HfNb2Mn3 (P4/mmm); r2SCAN; mass density 10.02 g cm⁻³; average nearest-neighbor distance ⟨d$_{NN}$⟩ 2.643 Å; lattice constant a 3.077 Å; cell parameter along the c axis 9.265 Å; average of the 8 shortest interatomic distances from the Hf site 2.728 Å
Ba(AsF6)2 (P1); r2SCAN+rVV10; cell volume per atom 14.1 Å³/atom
Cu$_2$InAlSe$_4$ (I-42m), Co on the Cu site; r2SCAN with HSE06 band edges (remark: further charges may be stable); photoluminescence linewidth at room temperature for recombination of a valence-band hole with the defect in charge state 0 0.22 eV
IrSbTe$_4$ (P2$_1$/m); r2SCAN+rVV10; heat of formation -0.10 eV/atom
delta-CsPbI3 (Pnma); r2SCAN+rVV10; E above hull 0.0 meV atom⁻¹; cohesive energy per atom 2.84 eV/atom; mass density 5.39 g cm⁻³; E$_{form}$ (SOC) -1.139 eV/atom; vs measured: formation enthalpy = -538.9 kJ/mol, or -1.117 eV/atom (solution calorimetry in DMSO)
film of Pm-3m HoRh(110) on R-3m KErS$_2$(10-14); r2SCAN+rVV10 (remark: this method failed a lab check: work of separation); work of interfacial separation 1.03 J/m²
Sr$_3$Fe$_2$IrO$_9$ (C2/m); r2SCAN+U; effective electron mass at 9° to the c direction 0.58 m₀; electron mass in a direction 9° away from the perpendicular to the b–c plane 1.3 m₀
MgZr$_5$ (Cmmm); r2SCAN; density of states at the Fermi level 1.04 per eV per atom
Ta$_2$Ru (I4/mmm); r2SCAN; elastic shear modulus 84 GPa
Sr2BN2Cl (Pnma), (101) surface, ending in Sr over N, Cl and B; r2SCAN; out-of-plane displacement of outer strontium atoms (positive away from the slab centre) -0.54 Å
K$_3$AgMg$_4$(AsO$_4$)$_2$(PO$_4$)$_2$·4H$_2$O (P1), gap: G0W0; the Bethe-Salpeter equation (on r2SCAN's bands); lowest singlet exciton binding energy from the Bethe–Salpeter equation 2.421 eV; energy of the lowest singlet exciton relative to the lowest triplet 598.9 meV
CoIr$_3$ (Pmm2); r2SCAN; L* 86; CIELAB red-green coordinate a* 0.00; CIE b* 1; C* (CIELAB color) 1
Cu$_2$SiSe$_3$ (Imm2); PBEsol; density of states within about 0.2 eV of the Fermi energy 0.106 states/eV per atom; VRH shear modulus G 30.08 GPa; VRH-averaged elastic modulus E 79.66 GPa; Poisson's ratio (Hill) 0.324; aggregate compressional wave velocity V$_P$ 4.654 km/s; transverse elastic wave velocity in the polycrystal 2.373 km/s
LaMnSbO$_6$ (P312); mBEEF; electron effective mass m* 1.36 m₀
zinc blende indium(III) arsenide (F-43m), S on the As site; r2SCAN+rVV10 with HSE06 band edges (remark: further charges may be stable); E(0/+1) - E$_{VBM}$ 0.42 eV; E$_{CBM}$ - E(0/+1) 0.00 eV
NiS (Fm-3m); r2SCAN; B$_0$ 111 GPa; vs measured: NiS (NiAs type, P63/mmc): bulk modulus = 156 GPa (isothermal, powder XRD)
HfNbAs (Pnma); r2SCAN; 44 component of the elastic stiffness tensor in Voigt notation 110 GPa; 55 component of the elastic stiffness tensor in Voigt notation 76.7 GPa; 66 component of the elastic stiffness tensor in Voigt notation 128 GPa
LuGeTe$_3$ (P-31m); r2SCAN+rVV10; cell volume per atom 32.6 Å³/atom
CoPt$_4$Ni$_3$Si$_4$ (Pm), neutral H interstitial, 24-atom cell, from the pure elements; OFR2 (remark: doubtful: it includes the strain energy of another functional's geometry); E$_{form}$ 0.89 eV
sodium silicide (C2/c); r2SCAN; b-axis hole mass m$_h$,b 0.30 m₀; effective mass of holes in the [101] direction 1.7 m₀; hole eff. mass (5° from [10−1]) 27 m₀
C$_6$H$_3$Cl$_3$ (C2/c), -2.4% biaxial strain in the (001) plane; rVV10; computed direct gap E$_g$,dir 3.509 eV
ScPdIn$_5$ (P4/mmm); PBEsol; lowest q = 0 optical phonon frequency ν$_{opt}$ (minus sign if imaginary) 72.41 cm^-1; ρ$_{ph}$(300 K) in the ab plane 13.72 micro-ohm cm; ρ$_c$ (phonon-limited, 300 K) 29.59 micro-ohm cm; EPC constant λ 0.396; mean free path of electrons at room temperature 8.681 nm
Na$_5$EuNbP$_4$ (Cc); r2SCAN; density of states effective mass for electrons 0.58 m₀; effective density of states in the conduction band at room temperature 1.1e+19 cm^-3; energy of the next same-spin conduction band above the lowest conduction band 0.57 eV; ΔE from CBM to opposite-spin CBM 0.25 eV; effective hole mass for density of states calculations 17 m₀; effective valence band density of states (300 K) 1.7e+21 cm^-3
Tl$_2$Ra$_2$Cu$_2$HgO$_8$ (I4mm); r2SCAN+U; cell volume per atom 15.1 Å³/atom
LiSc$_2$Ti$_2$N$_5$ (P-1); HSE06; cell volume per atom 10.2 Å³/atom
InSiO$_3$ (P-31m); r2SCAN; elastic shear modulus 55.8 GPa; tensile modulus 147 GPa; Poisson's ratio (μ) 0.32; mass density 4.75 g cm⁻³; K 130 GPa; universal anisotropy index A^U 2.8
Sr2MgAu7 (P-4m2); r2SCAN; EFG V$_{zz}$ (Sr) 4.28 ×10²¹ V/m²; EFG asymmetry (Sr) 0.03; magnitude of the Sr quadrupole coupling constant 31.6 MHz; highest nuclear quadrupole resonance frequency of strontium 5.26 MHz; EFG V$_{zz}$ (Mg) 0.55 ×10²¹ V/m²; EFG asymmetry (Mg) 0.00
CaSiTeO$_6$ (P312); optPBE-vdW; B$_0$ 119 GPa
CsTlSe (P4/nmm); r2SCAN+rVV10; electron effective mass m* 0.50 m₀
C$_{10}$H$_6$N$_8$ (P2$_1$/c); r2SCAN+rVV10; b-axis hole mass m$_h$,b 4.3 m₀; m$_h$* (18° from a*) 47 m₀
CaPtGa$_2$ (Cmcm), neutral Pt vacancy, Pt-rich; r2SCAN; unrelaxed defect formation energy 2.88 eV; net moment change 0.0 μB
CsInCl$_2$ (C2/m); HSE06; computed bandgap energy 3.42 eV